* FeAlCl6 (space group R3): r2SCAN+rVV10 formation enthalpy -1.50 eV/atom
* LiPbH₃ (space group Pm-3m, cubic): r2SCAN formation enthalpy 0.17 eV/atom
* LiLa2NTe2 (space group Ibam): PBE formation enthalpy -1.46 eV/atom
* Os2Be (space group I4/mmm): PBEsol formation enthalpy -0.11 eV/atom
* FeC2N4H2 (space group Pnnm): r2SCAN+rVV10 formation enthalpy 0.01 eV/atom
* LiNiO₂ (space group P2₁/c, monoclinic): r2SCAN+U formation enthalpy -1.51 eV/atom; vs expt.: LiNiO2 (R-3m): formation enthalpy -593.2 kJ/mol (powder, 298 K, high-temperature oxide melt drop solution calorimetry)
* TiTa4SiC4 (space group P3m1), no spin: PBE formation enthalpy -0.63 eV/atom
* Pt₂TiS₆ (space group P-31m, trigonal): r2SCAN+rVV10 formation enthalpy -0.76 eV/atom
* Ba₂PtOsN₂ (space group P-3m1, trigonal): r2SCAN+rVV10 formation enthalpy -0.61 eV/atom
* NaBiCo2O6 (space group R3): r2SCAN formation enthalpy -1.25 eV/atom
* RuRhAs₂ (space group Pmn2₁, orthorhombic): r2SCAN formation enthalpy -0.45 eV/atom
* ordered K₀.₅Rb₁.₅SeBr₃Cl₃ (space group R3m, rhombohedral): SevenNet-l3i5 (machine-learned potential) (remark: doubtful: it includes the strain energy of another functional's geometry) formation enthalpy -1.07 eV/atom
* CaYGeBr (space group P3m1): r2SCAN formation enthalpy -1.19 eV/atom
* joséite-B (Bi₄Te₂S): optB86b-vdW formation enthalpy -0.21 eV/atom
* Fe₂SbTe₃ (space group Pm, monoclinic): r2SCAN formation enthalpy -0.03 eV/atom
* BaGe₂ (space group P4₃32, cubic): PBE formation enthalpy -0.51 eV/atom
* CoAlO3 (space group R-3): r2SCAN formation enthalpy -2.27 eV/atom
* LiSrPo3 (space group P4/nmm): r2SCAN+rVV10 formation enthalpy -0.96 eV/atom
* HfNbSi (space group P3m1, trigonal): PBE formation enthalpy -0.15 eV/atom
* Fe₃GaH (space group Pm-3m, cubic): PBE formation enthalpy -0.11 eV/atom
* LuTaO₄ (space group I4₁/a, tetragonal): r2SCANh formation enthalpy -3.53 eV/atom
* LaPtGa (space group Pnma, orthorhombic): r2SCAN formation enthalpy -1.12 eV/atom
* ErAgW₂O₈ (space group C2/m, monoclinic): HSE06 formation enthalpy -2.30 eV/atom
* Ti₄MoAl₅ (space group P4/mmm, tetragonal): r2SCAN formation enthalpy -0.37 eV/atom